r2SCAN with HSE06 band edges gives a Sr_Zn center in SrZnPF (space group No. 129) (in the growth that favours it most) a midgap formation energy of 2.46 eV.

r2SCAN+rVV10 predicts that La3IrBiO (space group No. 11) has a reflectivity at 450 nm of 41 %, a reflectivity at 550 nm of 46 %, a reflectivity at 633 nm of 41 % and a reflectivity at 650 nm of 40 %.

r2SCAN+rVV10 gives the VSe2/monolayer SnSe contact an unrelaxed work of separation W_sep of 0.370 J/m², an interlayer distance of 3.23 Å, a work function Φ of the contact of 5.22 eV and a vacuum-level shift ΔE_vac upon sheet adsorption of -0.491 eV.

HSE06 gives ordered AlAs0.2Sb0.8 (space group No. 160) (at 1.5 GPa) a minimum optical phonon frequency ω_min at the Γ point (imaginary modes negative) of 40.56 cm-1.

r2SCAN gives EuPtAs (space group No. 109) a density of states at the Fermi energy including spin-orbit interaction of 1.20 per eV per atom.

r2SCAN gives Zr8FeRh3 (space group No. 21) a Fe local moment of 2.44 μ_B.

r2SCAN predicts that HfNiIrGa (space group F-43m) has a plasma frequency of 1.17 eV, an rms band velocity at the Fermi level of 2.41 ×10⁵ m/s and a ρλ of 100 ×10⁻¹⁶ Ω m².

WC gives Fe3Co3Pt2Ni2 (space group No. 6) a net magnetic moment μ of 1.57 Bohr magnetons per atom.

LDA predicts that In3P2As (space group No. 44) (remark: doubtful: the gap is so narrow that the bands may be inverted) has a harmonic mean of the directional hole effective masses of 0.063 mₑ.

r2SCAN gives the (14-50) surface of Bi6TeO12 (space group R-3) (ending in 2 Bi (out of Bi6TeO4) over 2 O, 2 O, Bi4TeO4 (out of Bi6TeO4) and 2 O, from the bulk band edges) a conduction band minimum below the vacuum level of 2.30 eV.

SevenNet-0 (machine-learned potential) predicts that Ba2AlAgO4 (space group No. 123) has a modulus of rigidity (Hill average) of 35.39 GPa, a Young's modulus (Voigt–Reuss–Hill average) of 92.23 GPa, an elastic constant C11 of 120.3 GPa, an elastic constant C12 of 60.28 GPa, an elastic constant C13 of 54.23 GPa and an elastic constant C33 of 125.2 GPa.

PBEsol+DMFT predicts that MnIn (space group Pm-3m) (remark: not the ground state) has a max. long-lived d moment (PM state) of 3.430 μ_B and a largest instantaneous d-shell moment m_inst of 3.578 μ_B.

r2SCAN gives Zr6Zn5Al (space group No. 71) an ε_2^inter(3 eV) of 16 and an ε_2^inter(5 eV) of 6.8.

r2SCAN gives Hf4SnGe3Te4 (space group No. 111) a ρ(300 K) of 19.0 uOhm cm.

r2SCAN predicts that Hf4InGaP2 (space group No. 187) has a free-carrier plasma energy without interband screening of 3.07 eV, a lowest unscreened intraband plasma energy over electric-field directions of 2.52 eV, a lowest plasmon frequency of 18.01 eV, a total solar absorptance of an opaque surface of 46 %, a visible light transmittance of a 10 nm film of 22 % and a hyperbolic window width of 0.00 eV.

r2SCAN+rVV10 predicts that P3121 GaPO4(0001) on R-3 NaBiO3(0001) has a separation work of 0.94 J/m², a minimum distance across the interface d_min of 1.84 Å and an interface dipole (ID) of 2.72 eV.

PBEsol predicts that NaCaAlH6 (space group F-43m) (on the lattice of NaSrAlH6) has a minimum optical phonon frequency ω_min at the Γ point (imaginary modes negative) of -404.6 cm-1, a direction-averaged optical dielectric constant of 4.261, a polarization-averaged long-wavelength refractive index of 2.064 and an optical birefringence (extraordinary minus ordinary) of 0.000.

r2SCAN gives La2Rh4BiSb3 (space group No. 115) a density of states at the Fermi energy including spin-orbit interaction of 0.57 per eV per atom.

r2SCAN predicts that La5In (space group No. 65) (remark: metallic, and in good metals electrons carry most of the heat) has a B/G of 1.68, a longitudinal acoustic velocity of 2.77 km s⁻¹, a shear wave velocity of 1.59 km s⁻¹, a v_m of 1.77 km s⁻¹, a Debye temperature T_D of 163 K and a lower limit of lattice thermal conductivity of 0.32 W/mK.

Measurements on Ba2TiGe2O8 (Cmm2) find a volume of 15.61 Å³/atom (diffraction). r2SCAN predicts that Ba2TiGe2O8 (space group P4bm) has a V/N of 15.8 Å^3/atom.

HSE06 predicts that LiCaSb (space group No. 129) has a theoretical direct gap E_g,dir of 1.507 eV.

r2SCAN gives Sc6Pt5Ag (space group No. 71) (remark: metallic, and in good metals electrons carry most of the heat) a B/G of 3.68, a longitudinal acoustic velocity of 4.27 km s⁻¹, a shear wave velocity of 1.91 km s⁻¹, a v_m of 2.15 km s⁻¹, a Debye temperature T_D of 244 K and a lower limit of lattice thermal conductivity of 0.65 W/mK.

HSE06 predicts that cubic Laves phase LaPt2 has a net magnetic moment μ of 0.05 Bohr magnetons per atom.

r2SCAN with HSE06 band edges gives a V_In center in rh-diindium trioxide (remark: further charges may be stable) a transition level ε(3+/2+) measured from the VBM of 0.50 eV, a transition level ε(3+/2+) measured down from the CBM of 2.23 eV, a transition level ε(2+/+) measured from the VBM of 1.21 eV and a transition level ε(2+/+) measured down from the CBM of 1.52 eV.